HSE12s+SOC run on AgCu3Al4 (Cmmm) finished: volume per atom = 14.5 A^3/atom
r2SCAN run on Si2CGe (P-4m2), -0.5% uniaxial strain along [100] finished: volume per atom = 15.0 A^3/atom
r2SCAN+U run on lanthanum titanium oxide (La₃TiO₆) (Cmc2₁) finished: volume per atom = 16.1 A^3/atom
LDA run on In7GaSb8 (P-4m2), -0.8% uniaxial strain along [110] finished: volume per atom = 32.9 A^3/atom
PBEsol run on B2 YRh finished: volume per atom = 19.3 A^3/atom [experiment: volume 19.77 Å³/atom (diffraction)]
r2SCAN run on wurtzite magnesium sulfide finished: volume per atom = 22.7 A^3/atom [experiment: MgS (Fm-3m): volume 17.61 Å³/atom (diffraction)]
r2SCAN run on lithium nickel molybdenum nitride (Li₂NiMo₃N₆) (P6₃22) finished: volume per atom = 9.3 A^3/atom
PET-OMat-S (machine-learned potential) run on indium gallium aluminum phosphide (InGaAlP₃) (Pmm2) finished: volume per atom = 22.6 A^3/atom
r2SCAN run on zircon-type terbium phosphate finished: volume per atom = 12.1 A^3/atom [experiment: volume 12.13 Å³/atom (diffraction)]
SevenNet-l3i5 (machine-learned potential) run on LaPtSbO₆ (P312), ε_biax = -0.8% in the (101̄0) plane finished: volume per atom = 14.2 A^3/atom
r2SCAN run on La-Y-Ga compound LaY₂Ga (P4/mmm) finished: volume per atom = 28.9 A^3/atom
MACE-MPA-0 (machine-learned potential) run on Ta-W compound TaW₆ (R3̄m) finished: volume per atom = 16.3 A^3/atom